Simulation summary

According to revPBE, nickeline (NiAs) (space group P63/mmc) has an atomic volume of 15.1 Å³ per atom. Experiment gives NiAs (P63/mmc) a volume of 14.07 Å³/atom (diffraction).
According to DFT (LDA), LaNiGeSi (space group Cmcm) has an atomic volume of 17.6 Å³ per atom.
According to DFT-r2SCAN, Na7(HPO4)2(PO4) (space group Pmn21) has an atomic volume of 13.1 Å³ per atom.
According to DFT-r2SCAN, MgBe2As2 (space group P-3m1, #164) has an atomic volume of 15.9 Å³ per atom.
At the DFT-r2SCAN level, CaCO3 (space group P6322, #182) shows an atomic volume of 12.4 Å³ per atom. Experiment gives CaCO3 (R-3c) a volume of 12.23 Å³/atom (298 K, diffraction).
At the DFT-r2SCAN level, Mn2Co2N (space group P4/mmm, #123) shows an atomic volume of 11.4 Å³ per atom.
At the DFT (LDA) level, B1 ZnS shows an atomic volume of 15.3 Å³ per atom. When ZnS (P63mc) is measured, the volume is 19.81 Å³/atom (diffraction).
At the r2SCAN+U level, Li5Cr3O8 (space group P43212, #96) shows an atomic volume of 8.4 Å³ per atom.